Formula; Space group; Case; Method; Result; lab value
LaTlI; P-3m1; sheet, 1 layer; HSE06+D3; cleavage energy E_cl 0.15 J/m²; -
Cs2KGdBr6; Fm-3m; -; r2SCAN+rVV10; "electric field gradient V_zz at Cs 0.00 ×10²¹ V/m²; electric field gradient V_zz at K 0.00 ×10²¹ V/m²; electric field gradient V_zz at Gd 0.00 ×10²¹ V/m²; electric field gradient V_zz at Br 4.66 ×10²¹ V/m²; Br quadrupolar asymmetry parameter η_Q 0.00; unsigned quadrupole coupling constant (QCC) of Br 34.8 MHz"; -
CdTe; P6422; -; r2SCAN+rVV10; "bandgap pressure coefficient α_P 64.4 meV/GPa; calculated band-gap deformation potential dE_g/d ln V -3.08 eV; calculated rate of change of the minimum vertical gap with the natural logarithm of volume -4.97 eV; K 47.8 GPa"; CdTe (F-43m): pressure slope of the gap = 80 meV/GPa, bulk modulus = 42.4 GPa
YV0.5Mn0.5O3; Pnma; random solid solution; r2SCAN+U; "mean abs. μ_spin in Mn spheres 3.49 μB; mean abs. μ_spin in V spheres 1.41 μB"; -
CrMnFeGa; I-4m2; -; r2SCAN meta-GGA; "nearest-neighbour Cr–Fe distance 2.65 Å; nearest-neighbour Cr–Mn distance 2.65 Å; nearest-neighbour Mn–Ga distance 2.65 Å"; -
AgBiIn4Se8; R3m; -; r2SCAN+rVV10; ΔE_f -0.56 eV/atom; -
lanthanum yttriate (LaYO3); Ibca; -; HSE06 hybrid DFT; "ε_∞ 3.62; n 1.90; birefringence Δn 0.009; below-bandgap Fresnel reflectance 0.097; optical polarizability 9.25 Å³ per formula unit"; -
RbK2TiBr6; P1; -; r2SCAN+U+rVV10; "ΔE_hull 50 meV atom⁻¹; mass per unit volume 3.21 g/cm³"; -